compound	symmetry	case	functional	result	experiment
magnesium germanium nitride	I-42d, #122	-	PET-OMAD-S+D3(BJ) (machine-learned potential)	lowest zone-center optical phonon frequency (negative if imaginary) 246.5 cm-1; mean phonon thermal conductivity κ_ph at a temperature of 300 K 61.52 W m⁻¹ K⁻¹; phonon thermal conductivity perpendicular to the c-axis at 300 K 60.02 W m⁻¹ K⁻¹; κ_ph ∥ c at 300 K 64.52 W m⁻¹ K⁻¹; Tr(κ_L)/3 at 300 K with zero isotopic mass variance 68.24 W m⁻¹ K⁻¹	-
Cs3LaBr6	P21/c	-	r2SCAN+rVV10	density 3.83 g/cm3; formation energy ΔE_cp relative to the most competing phases 46 meV/atom; cohesive energy 3.69 eV atom⁻¹	-
ReSeS	P-1	-	r2SCAN+rVV10	hole effective mass in the heaviest direction 2.67 m₀; energy separation between the highest and second-highest valence bands at the VBM k-point 0.31 eV; minimum interband spacing to the next-higher band over near-edge electron states 0.54 eV; smallest separation ΔE_min to the next band for near-edge hole states 0.09 eV	-
Cs₂PtPo₂	Cmc2₁, #36	treated as non-magnetic	r2SCAN+rVV10	density 7.06 g/cm3; cohesive energy 3.28 eV atom⁻¹	-
Rb₂LiFeO₄	Cmc2₁, #36	-	r2SCAN+U	B_0 40 GPa; elastic shear modulus 15 GPa; E 40 GPa	-
Ac₄PbBi₃	Pm-3m, #221	-	r2SCAN+rVV10	magnetic moment 0.00 μ_B/atom	-
vanadium antimonate	P2₁/m, #11	-	r2SCAN+rVV10	ε_s 28.2	-
rock-salt TiN	Fm-3m	+3.6% uniaxial strain along [001]	r2SCAN	intrinsic resistivity at 300 K 21.3 μΩ-cm	unstrained TiN (fcc, Fm-3m): resistivity = 21.7 μΩ cm (293 K)
Cs2MgCdCl6	P-3m1	-	r2SCAN+rVV10	magnetic moment 0.00 μ_B/atom	-
Rh₂IrO₆	C2/m, #12	-	PBEsol with the coupling to phonons	electronic heat capacity coefficient γ_el 10.68 mJ/(mol K²)	-
La₂Au₃Zn₃Sb₂	P-4m2, #115	-	r2SCAN	computed band-gap energy 0.00 eV	-
AlBN₂	P-4m2, #115	(110)-plane biaxial strain: -1%	optB88-vdW	directionally averaged hole effective mass (harmonic mean) 0.731 m₀; E(ε) − E(0) 2.496 meV/atom; average in-plane normal stress (+ tensile, − compressive) -4.792 GPa	-
cadmium indium selenide	R-3m, #166	-	HSE06+D3	formation energy per atom -0.63 eV atom⁻¹	-
BiSbS₃	-	nanosheet	HSEsol	computed minimum direct energy gap 1.643 eV	-
B19 WIr	Pmma	+0.75% biaxial strain in the (001) plane	r2SCAN	volume 15.0 Å³ per atom	unstrained WIr (Pmma): volume = 14.78 Å³/atom (diffraction)
Mg₂Co₅BeB₂	P4/mbm, #127	-	r2SCAN	density 6.24 g/cm3; cohesive energy 4.44 eV atom⁻¹; N(E_F) 0.411 per eV per atom	-